arsenic selenide in #166 / r2SCAN / cell volume per atom 24 A^3/atom; vs measured: As2Se3 (P21/c): volume 25.62 Å³/atom (diffraction)